Calculated properties

compound, symmetry, system, theory, result, experimental value
ordered Ta0.5Nb0.5C, P4/mmm, -, r2SCAN, energy above hull 23 meV/atom; cohesive energy 8.07 eV/atom; states at Fermi level 0.33 per eV per atom; unenhanced Sommerfeld coefficient 1.54 mJ/(mol K²); density 11.06 g/cm³; formation energy with spin-orbit coupling -0.659 eV/atom, -
La2Pt3ZnSn4, P-4m2, -, r2SCAN, energy above hull 25 meV/atom; cohesive energy 4.84 eV/atom; states at Fermi level 0.36 per eV per atom; unenhanced Sommerfeld coefficient 8.6 mJ/(mol K²); density 10.24 g/cm³; formation energy with spin-orbit coupling -0.876 eV/atom, -
Sc2TiZn6, P6/mmm, "(10-10) surface, 6.4 Å film", PBEsol+DMFT, electronic heat capacity coefficient γ 36.936 mJ/(mol K²), -
Pa3Cu2Si4, C2/m, -, r2SCAN, energy above hull 0.0 meV/atom; cohesive energy 5.59 eV/atom; states at Fermi level 0.83 per eV per atom; unenhanced Sommerfeld coefficient 17.73 mJ/(mol K²); density 9.33 g/cm³; formation energy with spin-orbit coupling -0.553 eV/atom, -
VRhPdZn, P4mm, -, r2SCAN, energy above hull 70 meV/atom; cohesive energy 4.37 eV/atom; states at Fermi level 0.44 per eV per atom; unenhanced Sommerfeld coefficient 4.20 mJ/(mol K²); density 9.77 g/cm³, -
Sc5CoGa4, P4/mmm, "-3% biaxial strain in the (001) plane, other dimensions held", PBEsol+DMFT, electronic heat capacity coefficient γ 16.45 mJ/(mol K²), -
1T-titanium diselenide (TiSe2), P-3m1, +2.4% uniaxial strain along [11-20], PBEsol+DMFT, electronic heat capacity coefficient γ 1.578 mJ/(mol K²), -
SrAu2Zn9, I4_1/amd, -, r2SCAN, energy above hull 13 meV/atom; cohesive energy 2.12 eV/atom; states at Fermi level 0.31 per eV per atom; unenhanced Sommerfeld coefficient 8.6 mJ/(mol K²); density 8.86 g/cm³; formation energy with spin-orbit coupling -0.305 eV/atom, -
Nb2Ru5Ge, Pbam, -, r2SCAN, energy above hull 0.0 meV/atom; cohesive energy 6.38 eV/atom; states at Fermi level 0.65 per eV per atom; unenhanced Sommerfeld coefficient 12.32 mJ/(mol K²); density 10.92 g/cm³, -
Pd3O8, R-3, on the lattice of Ni3O8, PBEsol+DMFT, electronic heat capacity coefficient γ 23.06 mJ/(mol K²), -
Eu2Au2Sn5, P2_1/m, -, r2SCAN, energy above hull 22 meV/atom; cohesive energy 3.59 eV/atom; states at Fermi level 0.45 per eV per atom; unenhanced Sommerfeld coefficient 9.54 mJ/(mol K²); density 9.38 g/cm³; formation energy with spin-orbit coupling -0.546 eV/atom, -
TaAuCoCd, I-4m2, -, PBEsol+DMFT, electronic heat capacity coefficient γ 62.28 mJ/(mol K²), -
Pb2UTeO8, P2_1/c, -, r2SCAN, vibrational entropy (50 K) 38 J/(mol K); vibrational entropy (100 K) 101 J/(mol K); vibrational entropy (200 K) 212 J/(mol K); vibrational entropy (298 K) 301 J/(mol K); vibrational entropy (600 K) 485 J/(mol K); vibrational entropy (1000 K) 631 J/(mol K), -
VTi5C6, C2/m, -, PBEsol+DMFT, electronic heat capacity coefficient γ 7.78 mJ/(mol K²), -
Y5Sc4, I4/mmm, -, r2SCAN, energy above hull 95 meV/atom; cohesive energy 3.98 eV/atom; states at Fermi level 1.18 per eV per atom; unenhanced Sommerfeld coefficient 24.93 mJ/(mol K²); density 3.88 g/cm³, -
ScIrRuAs2, F222, -, PBEsol+DMFT, electronic heat capacity coefficient γ 5.410 mJ/(mol K²), -
Nb25S48, Cm, -, r2SCAN, energy above hull 0.0 meV/atom; cohesive energy 5.38 eV/atom; states at Fermi level 0.29 per eV per atom; unenhanced Sommerfeld coefficient 50.4 mJ/(mol K²); density 4.38 g/cm³, -
ZrTiZn2Cu2In2, P-4m2, -, PBEsol+DMFT, electronic heat capacity coefficient γ 11.192 mJ/(mol K²), -
MgSiN2 (magnesium silicon nitride), P3m1, -, r2SCAN, lowest optical phonon at the zone centre (negative if imaginary) 219.5 cm⁻¹; mean linear thermal expansion coefficient at 300 K 4.447 10⁻⁶/K; thermal expansion coefficient across the c axis at 300 K 4.918 10⁻⁶/K; thermal expansion coefficient along the c axis at 300 K 3.505 10⁻⁶/K; mean Grüneisen parameter at 300 K 0.927; heat capacity at constant pressure at 300 K 62.40 J/(mol K), "MgSiN2 (Pna21): linear thermal expansion coefficient = 3.82 10⁻⁶/K (polycrystal, 300 K), linear thermal expansion coefficient = 4 10⁻⁶/K (along c, 300 K, neutron powder diffraction), heat capacity = 61.72 J/(mol K) (polycrystal, 300 K, adiabatic calorimetry)"
Co2Ni9As, P4/mmm, -0.8% biaxial strain in the (001) plane, PBEsol+DMFT, electronic heat capacity coefficient γ 239.4 mJ/(mol K²), -
Er(SeO3)F, P21/c, -, r2SCAN, vibrational entropy (50 K) 10.8 J/(mol K); vibrational entropy (100 K) 37.8 J/(mol K); vibrational entropy (200 K) 91.2 J/(mol K); vibrational entropy (298 K) 133.8 J/(mol K); vibrational entropy (600 K) 224.4 J/(mol K); vibrational entropy (1000 K) 297.6 J/(mol K), -
ordered Ta0.5Nb0.5Ir2, P1, -, PBEsol+DMFT, electronic heat capacity coefficient γ 5.079 mJ/(mol K²), -
SnOS, I4/m, -, "PET-MAD, harmonic, on a structure that the potential relaxed and DFT didn't", ratio of the lowest phonon gap's upper edge to its lower (1 if there is no gap) by a learned potential 1.02; zero-point energy by a learned potential 52.9 meV per atom; vibrational entropy at 298 K by a learned potential 69.9 J/(mol K), -
Ta3Ni4, I4/mmm, +2% uniaxial strain along [100], PBEsol+DMFT, electronic heat capacity coefficient γ 9.590 mJ/(mol K²), -
LaPdPtZn2, Imm2, -, r2SCAN, energy above hull 99 meV/atom; cohesive energy 4.06 eV/atom; states at Fermi level 0.48 per eV per atom; unenhanced Sommerfeld coefficient 5.65 mJ/(mol K²); density 9.86 g/cm³; formation energy with spin-orbit coupling -0.709 eV/atom, -
LaCoGa, C2/m, -, r2SCAN, energy above hull 57 meV/atom; cohesive energy 4.24 eV/atom; states at Fermi level 0.59 per eV per atom; unenhanced Sommerfeld coefficient 4.20 mJ/(mol K²); density 7.41 g/cm³, -
rhombohedral perovskite LaNiO3, -, -, PBEsol+DMFT, electronic heat capacity coefficient γ 9.265 mJ/(mol K²), Sommerfeld coefficient = 11.7 mJ/(mol K²) (on a single crystal)
Zr2Fe3Ni4, C2/m, -, r2SCAN, energy above hull 57 meV/atom; cohesive energy 5.14 eV/atom; states at Fermi level 0.71 per eV per atom; unenhanced Sommerfeld coefficient 15.12 mJ/(mol K²); density 8.12 g/cm³, -
(0001) Rh2Pt surface, P-3m1, 6.6 Å film, PBEsol+DMFT, electronic heat capacity coefficient γ 18.414 mJ/(mol K²), -
In4Ga5, I4/mmm, -, r2SCAN, energy above hull 105 meV/atom; cohesive energy 2.54 eV/atom; states at Fermi level 0.35 per eV per atom; unenhanced Sommerfeld coefficient 7.47 mJ/(mol K²); density 6.87 g/cm³, -
LaTi4Se8, R-3m, -, "r2SCAN, quasi-harmonic to first order, at constant pressure, with the electrons' part, if any", heat capacity at constant pressure at 300 K by r2SCAN 318 J/(mol K), -
Sc6RuP2, P-62m, -, r2SCAN, energy above hull 56 meV/atom; cohesive energy 5.04 eV/atom; states at Fermi level 0.73 per eV per atom; unenhanced Sommerfeld coefficient 15.39 mJ/(mol K²); density 4.14 g/cm³, -